Simulation summary

| Crystal | Space group | Case | experiment | Theory | Remark | Result |
|---|---|---|---|---|---|---|
| BaAg2SnS4 | I222 | - | - | HSE06+SOC | - | Seebeck coefficient at zero doping and T = 900 K -139 uV/K |
| Ag2MgSnSe4 | I-4 | - | - | GW (G0W0 from r²SCAN) | - | renormalisation factor Z at the valence-band maximum 0.74; quasiparticle weight at the conduction band minimum 0.78 |
| cubic Be4OsSi | F-43m, No. 216 | - | - | r2SCAN | - | absorptive part of the interband relative permittivity at 0.5 eV 4.6; absorptive part of the interband relative permittivity at 0.75 eV 5.4; absorptive part of the interband relative permittivity at 1 eV 3.1; absorptive part of the interband relative permittivity at 1.25 eV 2.9; absorptive part of the interband relative permittivity at 1.5 eV 4.8; absorptive part of the interband relative permittivity at 2 eV 14 |
| FeNi8 | P-31m | - | - | r2SCAN | - | maximum magnetic moment on an individual atom 3.10 Bohr magnetons; saturation magnetic polarisation Js 1.04 T; absolute value of the spin polarization at EF 69 %; E(lowest non-FM order) − E(FM) 38 meV per magnetic atom |
| LiCa2PuS4 | P2/m | - | - | HSE06 | - | calculated bandgap energy 1.61 eV |
| monoclinic RuAg3Ca2O6 | C2/m, No. 12 | - | - | r2SCAN | - | r.m.s. amplitude of vibration of silver parallel to the a axis at 298 K 0.147 angstrom; square root of the b-axis mean-square displacement of Ag at 298 K 0.145 angstrom; u_rms,∥c(Ag, 298 K) 0.085 angstrom; r.m.s. amplitude of vibration of calcium parallel to the a axis at 298 K 0.078 angstrom; square root of the b-axis mean-square displacement of Ca at 298 K 0.079 angstrom; u_rms,∥c(Ca, 298 K) 0.121 angstrom |
| monoclinic ordered Al1.5Ga0.5S2Se | Cm, No. 8 | - | - | PBEsol | - | ε(0) 7.6 |
| SrCaCrNbO6 | Pc | - | - | r²SCAN+U | - | incompressibility 179 GPa |
| NiIrSbO6 | P42nm | - | - | r²SCAN+U | - | band gap pressure coefficient -5.1 meV/GPa; calculated hydrostatic deformation potential of the gap (dE_g/dlnV) 1.08 eV; calculated V(∂Eg^dir/∂V) 0.67 eV; d ln M/d ln V 0.32; incompressibility K 212 GPa |
| BaSrZn2 | P4/mmm | - | - | r2SCAN | - | optical absorption per unit volume of a small spherical particle in water between 400 and 700 nm 38 μm²/μm³; optical absorption per unit volume of a small spherical particle in water between 700 and 1350 nm 6.9 μm²/μm³ |
| ZrO2/crystalline Ag interface | - | - | - | r²SCAN with HSE06 band edges | a learned potential made the glass; doubtful | p-type SBH 3.674 eV |
| monoclinic OsNa5O6 | C2/m, No. 12 | - | - | r2SCAN | - | G 46.1 GPa; E-modulus 112 GPa; Poisson's ratio σ 0.22; density 4.70 g/cm3; incompressibility K 65.6 GPa; universal anisotropy factor AU 0.16 |
| monoclinic RuHfLi4O6 | C2, No. 5 | - | - | r2SCAN | - | energy above the convex hull 34 meV atom⁻¹; E_coh 5.33 eV per atom; density 5.88 g/cm3; energy of formation including the spin-orbit interaction -2.328 eV per atom |
| C34H16 | P21/c | -0.75% biaxial strain in the (001) plane | - | SCC-DFTB+LJ (tight binding) | - | CBM effective mass 7.11 mₑ |
| leningradite (V2Cu3PbO8Cl2) | - | - | - | r²SCAN+U | - | 6s orbital population per Pb atom (occupied states) 1.9; centre of gravity of the occupied Pb 6s states with respect to the top of the valence band -5.42 eV; 6p orbital population per Pb atom (occupied states) 0.9; centre of gravity of the occupied Pb 6p states with respect to the top of the valence band -2.79 eV; 3d orbital population per Cu atom (occupied states) 9.1; centre of gravity of the occupied Cu 3d states with respect to the top of the valence band -3.59 eV |
| xenotime-type LuPO4 | - | uniaxial strain ∥ [001]: +1.5% | unstrained LuPO4 (I41/amd): optical gap = 8.6 eV (host exciton creation energy) | HSE06 | - | calculated bandgap energy 7.93 eV |
| trigonal In2Mg2S3Te2 | P-3m1, No. 164 | - | - | HSE06+D3 | - | calculated bandgap energy 2.01 eV |
| CuAlTe2 | Pm | at 1 GPa | CuAlTe2 (I-42d) at ambient pressure: band gap = 2.06 eV (approximate) | r²SCAN+D3(BJ) | - | calculated lowest direct band-gap energy E_dir 1.087 eV |
| CeCoGe3 | I4mm | - | - | r2SCAN | - | average interband dielectric loss factor ε″ over the 800–2500 nm band 36 |
| K3NaFeCl6 | R-3c | Sr substituting for K, 1 in 12 | - | r2SCAN | doubtful: the cells may differ in a second way, such as a distortion that only some of them made, so their differences needn't come from the stated change | calculated largest energy gap near the Fermi level 1.599 eV; calculated highest occupied to lowest unoccupied eigenvalue gap 0.000 eV |
| orthorhombic Zr3YN4 | Cmmm, No. 65 | (201) facet, Zr3YN4-terminated, with Zr3YN4 beneath | - | r2SCAN | - | work function φ 1.83 eV |
| IrCuAl6 | P-6m2 | - | - | LDA | doubtful: it includes the strain energy of another functional's geometry | formation energy per atom -0.30 eV per atom |
| orthorhombic Sn2Ni2NbLa | Pmn21, No. 31 | - | - | r2SCAN | - | mean Bader effective charge QB of La 1.37 e; mean Bader effective charge QB of Nb 1.14 e; mean Bader effective charge QB of Ni -0.89 e; mean Bader effective charge QB of Sn -0.37 e |
| rhombohedral In4Al3P4Bi3 | R3m, No. 160 | - | - | PBEsol | - | atomic volume 27.9 A^3/atom |